Measured properties

formula, source, unit cell volume [Å³]
"UAsS (P4/nmm, 6 atoms per cell, diffraction)", measured, 121
"MnCl2 (scacchite, R-3m, hexagonal axes, 9 atoms per cell, X-ray powder diffraction)", measured, 207
"CsHF2 (α, I4/mcm, 16 atoms per cell, 313 K)", measured, 296
"CaCd2As2 (P-3m1, Z = 1, diffraction)", measured, 120
"Na2FeH4C5N6O3 (Pnnm, Z = 4, 11 K, diffraction)", measured, 1130
"PdSb (NiAs type (B8), P63/mmc, Z = 2)", measured, 81
"Cd2GeO4 (Pnma, 28 atoms per cell, diffraction)", measured, 379
"C7H6ClNO2 (P-1, Z = 2, 293 K, diffraction)", measured, 374
"Ba2PdO3 (Immm, 12 atoms per cell, powder X-ray diffraction)", measured, 209
"La3Al (Pm-3m, 4 atoms per cell, single crystal, 40 K, single-crystal X-ray diffraction)", measured, 129
"SrAl4O7 (C2/c, Z = 4, diffraction)", measured, 625
"LiIrF6 (R-3, hexagonal axes, 24 atoms per cell, diffraction)", measured, 302
"KCl (rock salt, Fm-3m, Z = 4)", measured, 249
"K2PtBr6 (K2PtCl6 type (J1_1), Fm-3m, 36 atoms per cell)", measured, 1120
"LaSiRu (P4/nmm, 6 atoms per cell, diffraction)", measured, 126
"KTaCu2Se4 (Ama2, Z = 4, diffraction)", measured, 817
"Pu2C3 (body-centred cubic, I-43d, Z = 8)", measured, 536
"C17H20F2N4O3S (P1, Z = 1, 293 K, diffraction)", measured, 440
"PtP2 (pyrite type, Pa-3, Z = 4)", measured, 185
"FeBO3 (calcite structure, R-3c, hexagonal axes, 30 atoms per cell)", measured, 269
"Zr3GeO8 (I-42m, 24 atoms per cell, diffraction)", measured, 262
"LiMn2O4 (Fd-3m, Z = 8, diffraction)", measured, 560
"Be3N2 (hexagonal high-temperature form, P63/mmc, 10 atoms per cell)", measured, 68
"MnF2 (tetragonal, P42/mnm, Z = 2)", measured, 78